Calculations on tetragonal Sc4NiIr2 intermetallic [I4/mmm] with r2SCAN meta-GGA yield a formation enthalpy of -0.78 eV/atom. With HSE06 hybrid DFT, we obtain for Sc on Al's site next to interstitial H in wurtzite AlN [P63mc] a pairing energy (energy cost of separating the pair) for Sc_Al (q = 0) + H_i (q = +1) ⇌ (Sc_Al-H_i) (q = +1) of 0.47 eV and a pairing energy (energy cost of separating the pair) for Sc_Al (q = 0) + H_i (q = -1) ⇌ (Sc_Al-H_i) (q = -1) of 0.52 eV. Calculations on rhombohedral CuGeBiSe [R3m] with HSE06 hybrid DFT (remark: doubtful: it includes the strain energy of another functional's geometry) yield a formation enthalpy of -0.11 eV/atom. With r²SCAN with HSE06 band edges, we obtain for the Ag_i defect in triclinic Ag10Si3S11 [P-1] (under the most favorable growth conditions for the defect) a formation energy for EF in the middle of the band gap of 0.64 eV. Calculations on Cs2RuBr2Cl4 [I4/mmm] with r²SCAN+rVV10 yield an E_hull of 1 meV/atom, a cohesive energy of 3.31 eV/atom and a density of 4.08 g/cm3. Calculations on the (010) facet of orthorhombic CsCuS4 (cesium copper sulfide) [P2_12_12_1] (terminated by S over CuS, from the bulk band edges) with HSE06 hybrid DFT yield a conduction band minimum below the vacuum level of 2.71 eV. Calculations on amorphous HfO2 covered by largely disordered Ti3La with r2SCAN meta-GGA (remark: a learned potential made the glass; this method failed its lab check) yield an effective work function of 3.417 eV. With MACE-MPA-0 (machine-learned potential), we obtain for B2 MnPd ([110], [001] shear strain component = +5.4%) (remark: not the ground state) a lowest zone-center optical phonon frequency (negative if imaginary) of 160.6 cm^-1. With HSE06 hybrid DFT, we obtain for cubic ZnAl5S8 (zinc aluminum sulfide) [F-43m] (remark: doubtful) a mean density of states in a window of roughly ±0.4 eV centred on EF of 0.143 states/eV per atom. With r2SCAN meta-GGA, we obtain for the (100) facet of tetragonal Zr3Se (zirconium selenide) [P4_2/n] (terminated by Zr over Se) an azimuthally averaged tensile surface stress of 1.5 N/m. With r2SCAN meta-GGA, we obtain for trigonal YHfIrO6 (yttrium hafnium iridium oxide) [P-31c] a Néel temperature of 90 K, a molecular-field ordering temperature of 113 K, a magnon bandwidth of 52 meV, a maximum spin wave speed c_max of 12 km/s and a minimum magnon velocity v_min of 4.5 km/s. With r2SCAN meta-GGA, we obtain for trigonal Mg6Pt2Ag intermetallic [P-3m1] a formation enthalpy of -0.50 eV/atom. With r²SCAN+rVV10, we obtain for YScSb [I4/mmm] an ε′(633 nm) of 3.8 and an imaginary permittivity ε″ at 633 nm of 8.1. Experiment gives WP2 (Cmc21) a volume of 14.64 Å³/atom (diffraction). With r2SCAN meta-GGA, we obtain for orthorhombic WP2 (tungsten phosphide) [Cmc2_1] a V/N of 14.8 Å3/atom. With r2SCAN meta-GGA, we obtain for MnAu6Sn [P4/mmm] a worst-axis resistivity scaling figure of merit ρ0 × λ of 15.5 ×10⁻¹⁶ Ω m². Calculations on rhombohedral Ta4W intermetallic [R-3m] (-1.5% axial strain in the [11-20] direction) with MACE-MPA-0 (machine-learned potential) yield a V/N of 17.7 Å3/atom. With DFT-LDA, we obtain for monoclinic CuHgTlTe3 (copper mercury thallium telluride) [Cm] (remark: doubtful: it includes the strain energy of another functional's geometry) a formation enthalpy of -0.09 eV/atom. Calculations on Fe5Al3B2 [P4/mbm] with r2SCAN meta-GGA yield a density of 5.90 g/cm3, a decomposition energy (negative if stable) of 114 meV/atom, a cohesive energy of 4.81 eV/atom and a DOS at the Fermi level of 0.43 per eV per atom. Calculations on monoclinic La2YZrP4 (lanthanum yttrium zirconium phosphide) [P2/m] with r2SCAN meta-GGA yield an imaginary part of the interband dielectric function at 0.5 eV of 1.8, an imaginary part of the interband dielectric function at 0.75 eV of 1.3, an imaginary part of the interband dielectric function at 1 eV of 0.60, an imaginary part of the interband dielectric function at 1.25 eV of 3.3, an imaginary part of the interband dielectric function at 1.5 eV of 6.5 and an imaginary part of the interband dielectric function at 2 eV of 9.5. Calculations on chalcopyrite CdGeP2 (uniaxial [001] strain of -1.5%, laterally clamped) with DFT (PBEsol) yield a lowest zone-center optical phonon frequency (negative if imaginary) of 58.10 cm^-1. Calculations on BaCu4S3 [Cmcm] with r²SCAN + spin-orbit coupling (remark: The undoped crystal's own electrons and holes change the coefficient by 10 μV/K or more up to 10¹⁸ per cm³ at 300 K, up to 10¹⁹ at 600 K and up to 10²⁰ at 900 K, and the second set's often at heavier doping and lower temperature too. Those values, of which some even have their sign reversed, hang on the gap, and on giving electrons and holes the same relaxation time. r2SCAN usually makes a gap too narrow. HSE06 gives these bands a gap of 0.88 eV) yield an intrinsic Saa(600 K) of 180 μV/K, an intrinsic Saa(900 K) of 160 μV/K, an undoped b-axis Seebeck coefficient at 300 K of -246 μV/K, an undoped b-axis Seebeck coefficient at 600 K of -170 μV/K and an undoped b-axis Seebeck coefficient at 900 K of -152 μV/K. With r2SCAN meta-GGA, we obtain for orthorhombic VSbO4 [Pnna] (remark: has imaginary modes) a wavenumber of the most imaginary phonon mode of -15 cm^-1 and an ω_max of 951 cm^-1. Calculations on the InTe(100) [Fm-3m]/Si2CN4(100) [Aea2] interface with r²SCAN+rVV10 (remark: this method failed a lab check: work of separation) yield an ideal work of separation of 0.76 J/m^2. Calculations on orthorhombic Ba3Sr2Mg3 intermetallic [Immm] with r2SCAN meta-GGA yield a worst-axis resistivity scaling figure of merit ρ0 × λ of 64.7 ×10⁻¹⁶ Ω m² and a degree of spin polarization of the current of 7 %.